Simulation summary

crystal	space group	case	theory	remark	result	observed
tiemannite (HgSe)	-	-	DFT (PBEsol)	without LO-TO splitting	ω_max(Γ) 125 cm-1	highest zone-centre phonon 133 cm⁻¹ (90 K, Raman scattering)
wurtzite ZnTe	P63mc	+2.4% [0001] uniaxial strain	DFT (PBEsol)	-	mean atomic volume 28.1 A^3/atom	unstrained ZnTe (P63mc): volume 27.59 Å³/atom (diffraction)
Fe6PtPd	P4/mmm	neutral vacancy on the iron sublattice (V_Fe) (site 2 of 2), 32-atom supercell, referenced to the pure elements	DFT (PBEsol)	-	formation energy 1.60 eV	-
perovskite CaNbO3	-	-	DFT (PBEsol)	-	logarithmically averaged phonon energy ħω_log 32.5 meV; London magnetic penetration depth of the defect-free crystal 55 nm; clean-limit coherence length 4736 nm; electron–phonon coupling constant times mean square phonon energy 599 meV²	-
Li3Pd2H5	Immm	-	r2SCAN with the coupling to phonons	-	linear specific heat coefficient at the r2SCAN level 4.35 mJ/(mol K²)	-
Ba2CuF6	Cmce	-	r2SCAN meta-GGA	-	formation energy from the elements -3.43 eV/atom	-
Ti3AlGe	Pm-3m	-	DFT (PBE)	-	lowest zone-centre optic mode frequency (negative when imaginary) -120.9 cm-1	-
InGaS3	Ama2	-	r2SCAN+rVV10	-	mean conduction-band effective mass parallel to the layers 0.34 m_e	-
La3SnB	Pm-3m	-	r2SCAN+rVV10	-	mean atomic volume 29.8 A^3/atom	-
BaWO4	I-42m	-	DFT (PBE)	-	calculated min. direct gap 4.72 eV	-
MnUF6	R-3	-	r2SCAN+rVV10	-	maximum local magnetic moment 4.20 μB; magnetization 0.67 T; FM stabilisation energy against the most favourable competing order 5 meV per magnetic atom	-
W2TcAsSe5	Cm	-	optB86b-vdW	-	formation energy from the elements -0.44 eV/atom	-
GeSi9	R3m	-	DFT (PBEsol)	-	formation energy from the elements 0.01 eV/atom	-
Pt2SnTe2	P63/mmc	-	r2SCAN+rVV10	-	net magnetic moment μ 0.00 μB per atom	-
wurtzite-derived BeCN2	-	-	r2SCAN+rVV10	-	calculated density 3.33 g/cc; cohesive energy 5.83 eV/atom	-
Zr3CN2	P-3m1	-	PET-MAD-S 1.6 (machine-learned potential)	-	lowest zone-centre optic mode frequency (negative when imaginary) 129.6 cm-1	-
LiNbO2	P63/mmc	-	DFT (PBEsol)	-	lowest zone-centre optic mode frequency (negative when imaginary) 70.31 cm-1	-
CrTiN2	P4/mmm	Co substituting for Cr, 1 in 8	DFT (PBEsol)	-	unit-cell parameter a 2.942 Å; cell length c 4.134 Å; doped-site bond distance d_avg, averaged over the 6 nearest neighbours 2.116 Å; change in cell volume per atom 0.101 %	-
Pt2Si	I4/mmm	-	DFT (PBEsol)	-	mean atomic volume 15.3 A^3/atom	volume 15.49 Å³/atom (diffraction)
CoNiBeSi	P42/mmc	-	r2SCAN meta-GGA	-	formation energy from the elements -0.51 eV/atom	-
Zr6Rh2Cu	I4/mcm	-	r2SCAN meta-GGA	-	formation energy from the elements -0.45 eV/atom	-
Cs2YbCdF6	Fm-3m	-	r2SCAN meta-GGA	-	calculated band gap 0.00 eV	-
Ag2TlSb	P-6m2	-	linear response in PBEsol	-	electron-phonon coupling strength 0.57	-
TaMo	Cmmm	at the lattice parameters of WMo	DFT (PBEsol)	-	mean density of states in a window of roughly ±0.2 eV centred on EF 0.586 states/eV per atom; mean Fermi velocity ⟨vF⟩ 7.690 10⁵ m/s; polarization-averaged intraband plasma energy 8.452 eV; direction-averaged resistivity scaling figure of merit (ρ0λ) 6.274 10⁻¹⁶ Ω m²	-